Calculated properties

monoclinic GaS2 (space group P21/c); r2SCAN+rVV10; net moment 0.00 μB per atom
orthorhombic indium metal (In) (space group Fddd); r2SCAN+rVV10; net moment 0.00 μB per atom
Ti5Rh6Al (space group Immm); r²SCAN; net moment 0.00 μB per atom
triclinic Mg2CrV3O11 (space group P-1); r2SCAN+U; net moment 0.00 μB per atom
rhombohedral FeNi2Al4 (space group R-3m); r²SCAN; net moment 0.00 μB per atom
rhombohedral Sc3Ni8Ir (space group R3m); r²SCAN; net moment 0.22 μB per atom
monoclinic Mg2MnIBr5 (space group Cm), opposite spins on successive (110) layers; r2SCAN+rVV10; net moment 0.00 μB per atom
monoclinic Pb2CdPuO6 (space group C2/m); r²SCAN; net moment 0.00 μB per atom
tetragonal MnAl2 (space group P4/mmm), parallel spins; HSE06 (remark: doubtful); net moment 0.72 μB per atom
triclinic Cu2V7S12 (space group P-1); r²SCAN; net moment 0.62 μB per atom
tetragonal Pd4ZnAl3 (space group P4/mmm); r²SCAN; net moment 0.00 μB per atom
Eu3GaO6 (space group Cmc21); r²SCAN; net moment 1.80 μB per atom
Yb3Fe5O12 (space group Ia-3d); r2SCAN+U; net moment 0.10 μB per atom [experiment: saturation moment per atom 0.00345 μB (garnet, 0 K)]
monoclinic NiCr2ZrO6 (space group P21/c); r2SCAN+U; net moment 0.00 μB per atom
monoclinic CuTa2(P2O7)3 (space group P21/c); r²SCAN; net moment 0.03 μB per atom
monoclinic SnSi2O5 (space group C2); r2SCAN+rVV10; net moment 0.00 μB per atom
cubic perovskite strontium ferrate(IV), under biaxial strain of -1.5% in the (110) plane; PBEsol; net moment 0.69 μB per atom [experiment: unstrained SrFeO3 (Pm-3m): saturation moment per atom 0.7 μB (in a saturating field, 4 K, pulsed-field magnetization along [111])]
orthorhombic FeBi2 (space group Pnnm); BEEF-vdW; net moment 0.56 μB per atom
trigonal Fe2CoIr6 (space group P-31m), under biaxial strain of +4.5% in the (0001) plane; HSE06 (remark: doubtful: the cell isn't fully relaxed); net moment 0.98 μB per atom
triclinic Ag16Ge7RuO24 (space group P1); r²SCAN; net moment 0.00 μB per atom
rhombohedral MnRu2Li (space group R-3m); PBEsol; net moment 0.00 μB per atom
orthorhombic MnPt2Al (space group Cmmm), under biaxial strain of +1% in the (010) plane; PBEsol (remark: not the ground state); net moment 1.03 μB per atom
tetragonal MgNiIr4Ga2 (space group P4/mmm); r²SCAN; net moment 0.25 μB per atom
cuspidine-type Gd4Ga2O9; r²SCAN; net moment 0.00 μB per atom
tetragonal Cr3CoSn2 (space group P4mm); LDA; net moment 0.00 μB per atom
monoclinic AgCdAlTe3 (space group Cc); r²SCAN; net moment 0.00 μB per atom
tetragonal CuMnSbO6 (space group P42nm); r2SCAN+U; net moment 0.00 μB per atom
TaAgCo4 (space group F-43m); HSE06; net moment 1.09 μB per atom
La4AlSn3 (space group Pmm2); r²SCAN; net moment 0.00 μB per atom
monoclinic Rb2LiSc5Ta2W6O32 (space group P2); HSE06; net moment 0.00 μB per atom
triclinic Ti2Se5 (space group P1); r2SCAN+rVV10; net moment 0.00 μB per atom
AlTi2VO6 (space group P1); r2SCAN+U; net moment 0.00 μB per atom